DFT results

| Crystal | Symmetry | System | Theory | Calculated band gap [eV] | experiment |
|---|---|---|---|---|---|
| alpha-sodium aluminate | - | - | GW (G0W0@r²SCAN) | 8.52 | - |
| ordered Zn0.75Hg0.25Se | Pmm2 | Pmm2 atomic arrangement | PBE0 | 2.16 | - |
| InGaS3 | P61 | - | HSE06 | 3.16 | band gap = 2.73 eV (imaging spectroscopic ellipsometry) |
| MgCdZnO3 | P3m1 | - | HSE06 | 1.86 | - |
| Na2TiV2Se6 | P-1 | - | HSE06 | 0.67 | - |
| wurtzite ZnO | P63mc | - | DD-r²SCANH with spin-orbit coupling | 3.32 | band gap = 3.3 eV (adamantine, 300 K) |
| thallium fluoride | Cmcm | - | HSE06 | 3.14 | - |
| Mn3IrTe8 | R-3m | - | HSE06 | 0.00 | - |
| CuSc2SbO6 | R3 | - | HSE06 | 2.56 | - |
| AgZn2GaS2Se2 | Cm | - | HSE06 | 1.43 | - |
| Ca2YBiO6 | R-3 | - | HSE06 | 3.95 | - |
| SrCa5O6 | C2/m | - | HSE06 | 5.19 | - |
| ScZrRuPt | F-43m | - | HSE06 | 0.00 | - |
| Ni3Rh | I4/mmm | - | r2SCAN | 0.00 | - |
| HgSn3SbAs | P21/m | (010) facet, film thickness 6.1 Å | HSE06 | 0.00 | - |
| Pt5InGe | P4/mmm | (001)-plane biaxial strain: -0.75% | r²SCAN+SOC | 0.00 | - |